tetragonal InPd5As (P4/mmm) | PET-MAD-S 1.6 (machine-learned potential) | cell volume per atom: 16.1 Å³/atom
monoclinic RuBaO4F (C2/m), N_O defect (site 3 of 3), 1/16 substitution | HSE06 | calculated energy of the lowest unoccupied state relative to the highest occupied state: 1.526 eV | total magnetic moment per cell: 3 μ_B | maximum site-projected spin moment: 0.537 μ_B
orthorhombic ZrYKO4 (Pmmn) | r²SCAN | B_0: 63 GPa
tetragonal GaInIr2Fe2Ti2 (P-4m2) | r²SCAN | Ti 3d electron count per atom (filled states): 2.9 | barycentre of the filled part of the Ti 3d band referenced to the Fermi energy: -2.28 eV | Fe 3d electron count per atom (filled states): 6.8 | barycentre of the filled part of the Fe 3d band referenced to the Fermi energy: -2.38 eV | Ir 5d electron count per atom (filled states): 8.0 | barycentre of the filled part of the Ir 5d band referenced to the Fermi energy: -3.22 eV
CuTe2Cl (P21/c) | r2SCAN+rVV10 | electron effective mass at 4° from the normal to the ab plane: 0.47 m_e | electron effective mass along [010]: 0.69 m_e | electron effective mass along a direction 4° from [100]: 1.7 m_e
trigonal YbI2 (ytterbium(II) iodide) (P-3m1), calculated at 300 K | r2SCAN+rVV10 | percentage ratio of third-order to harmonic forces under classical thermal sampling: 25 | four-phonon share of heat-carrying phonon scattering in per cent: 13 | percentage contribution of tunneling to thermal conductivity: 1
trigonal LaPbRbCl6 (P-31c) | r2SCAN+rVV10 | hole effective mass in the ab plane: 19 m_e | m*_h,∥c: 20 m_e
tetragonal TlGdP2O8 (I-4m2) | r²SCAN | depth of the other spin channel's band edge below the valence band maximum: 0.01 eV | energy of the other spin channel's band edge above the conduction band minimum: 0.00 eV
PdVTe2 (Pmna) | r2SCAN+rVV10 | V quadrupolar coupling magnitude: 2.25 MHz | frequency of the uppermost V NQR line: 0.482 MHz
monoclinic AlRbP2S7 (C2) | r2SCAN+rVV10 | energy above the convex hull: 0.0 meV/atom | E_coh per atom: 3.79 eV per atom | volumetric mass density: 2.53 g/cc
trigonal Tb2SiI2 (P-3m1) | r2SCAN+rVV10 | CBM effective mass: 0.28 m_e
monoclinic AlAu2Sr2 (C2/m) | r²SCAN | real part of the relative permittivity at 633 nm: -8.8 | optical dielectric constant (imaginary part, 633 nm): 13
monoclinic Ga2PtCa2 (C2/m) | r²SCAN | Drude plasma energy ħΩ_p: 3.20 eV | root mean square (RMS) electron velocity on the Fermi surface: 4.15 ×10⁵ m/s | ρ_0 × λ: 22.3 ×10⁻¹⁶ Ω m² | lowest Drude plasma frequency: 1.95 eV | maximum plasma frequency: 3.92 eV | ρλ along the most favorable axis: 15.3 ×10⁻¹⁶ Ω m²
tetragonal GaNb4Si (I422), fixed Zr4GaSi cell | LDA | density of states N(E) averaged over approximately E_F ± 0.2 eV: 0.823 states/eV per atom
monoclinic ZrTl2CsBr8 (P2/m) | r2SCAN+rVV10 | reflectivity at 450 nm: 16 % | reflectivity at 550 nm: 12 % | reflectivity at 633 nm: 10 % | reflectivity at 650 nm: 10 %
monoclinic NpSrLi2F8 (C2), 237Np Mössbauer spectrum | r²SCAN | Np Mössbauer isomer shift with respect to NpAl2: -6 mm/s
triclinic Ga2CdZnCu2S6 (P1), +1.2% (001) biaxial strain | HSE06 | cell volume per atom: 20.5 Å³/atom
V (Im-3m) | AM05 | cell volume per atom: 13.0 Å³/atom [lab value: volume 13.85 Å³/atom (300 K, diffraction)]
Pt6AlGe (I-42m) | r²SCAN | Pt 5d electron count per atom (filled states): 9.0 | barycentre of the filled part of the Pt 5d band referenced to the Fermi energy: -3.54 eV | Al 3p electron count per atom (filled states): 2.1 | barycentre of the filled part of the Al 3p band referenced to the Fermi energy: -4.91 eV | Ge 4s electron count per atom (filled states): 1.5 | barycentre of the filled part of the Ge 4s band referenced to the Fermi energy: -9.60 eV
tetragonal NbTaY2Si2 (P-4m2), Ta_i⁰ defect, 24 atoms per supercell, pure elements as reference | LDA (remark: doubtful: it includes the strain energy of another functional's geometry) | formation energy: 3.79 eV
Mg2Pd4In3 (P-3m1) | r²SCAN | Pd 4d electron count per atom (filled states): 9.5 | barycentre of the filled part of the Pd 4d band referenced to the Fermi energy: -3.18 eV | In 5s electron count per atom (filled states): 1.2 | barycentre of the filled part of the In 5s band referenced to the Fermi energy: -6.28 eV | In 5p electron count per atom (filled states): 2.4 | barycentre of the filled part of the In 5p band referenced to the Fermi energy: -3.42 eV
Cs2Cu(CO3)2 (Fdd2) | r2SCAN+U | Cs 5p electron count per atom (filled states): 6.0 | barycentre of the filled part of the Cs 5p band referenced to the valence band edge E_v: -6.72 eV | Cu 3d electron count per atom (filled states): 9.2 | barycentre of the filled part of the Cu 3d band referenced to the valence band edge E_v: -3.50 eV | C 2p electron count per atom (filled states): 1.4 | barycentre of the filled part of the C 2p band referenced to the valence band edge E_v: -6.03 eV
tetragonal Zn4La (I4/mmm) | PBEsol | cell volume per atom: 18.4 Å³/atom [lab value: Zn4La (Cmcm): volume 20.01 Å³/atom (296 K, diffraction)]
cubic CeRb6Cl8 (Fm-3m) | r2SCAN+U | on-site magnetic moment m_Ce: 1.53 μ_B
tetragonal CdAg2O4 (I41/a) | r²SCAN | dimensionless Fröhlich coupling strength for electrons: 1.40 | polaron binding energy E_pol (electron): 49 meV | effective LO phonon energy ħω_LO: 35 meV
orthorhombic BiInO3 (bismuth indate) (Pnma), (001) face, terminated by 2 O over O | r²SCAN | half the trace of the surface stress tensor (tensile positive): 0.2 N/m
rhombohedral Zr7HfC4P (R3m) | LDA | heat of formation: -0.85 eV per atom
YMo2Fe2 (I4/mmm) | r²SCAN | Y 4d electron count per atom (filled states): 2.1 | barycentre of the filled part of the Y 4d band referenced to the Fermi energy: -2.27 eV | Mo 4d electron count per atom (filled states): 5.3 | barycentre of the filled part of the Mo 4d band referenced to the Fermi energy: -2.70 eV | Fe 3d electron count per atom (filled states): 6.8 | barycentre of the filled part of the Fe 3d band referenced to the Fermi energy: -2.33 eV
orthorhombic MnDy2BaO5 (Pnma) | r2SCAN+U shifted to the HSE06 gap | index of refraction for a-polarized light (589 nm): 2.06 | refractive index along the b axis at 589 nm: 2.04 | n_c(589 nm): 2.07
V12CoAl3 (Pmmm), (001) surface, ending in half a plane of V over V2Al | r²SCAN | work function: 3.90 eV
rhombohedral Co4ZrHf3 (R-3m) | r²SCAN | size of the spin moment per hafnium atom with spin-orbit interaction included: 0.18 μ_B | size of the spin moment per zirconium atom with spin-orbit interaction included: 0.19 μ_B | size of the spin moment per cobalt atom with spin-orbit interaction included: 1.45 μ_B | total spin magnetization with SOC: 3.92 μB per formula unit
rhombohedral PdBi2CaO6 (R3), electrons | r2SCAN + spin-orbit coupling (remark: The undoped crystal's own electrons and holes change the coefficient by 10 μV/K or more up to 10¹⁸ per cm³ at 900 K, and the second set's often at heavier doping and lower temperature too. Those values hang on the gap, and on giving electrons and holes the same relaxation time. r2SCAN usually makes a gap too narrow. HSE06 gives these bands a gap of 2.23 eV) | max. power factor/τ (T = 300 K): 12 ×10¹⁰ W/(m K² s) | max. power factor/τ (T = 600 K): 26 ×10¹⁰ W/(m K² s) | max. power factor/τ (T = 900 K): 32 ×10¹⁰ W/(m K² s)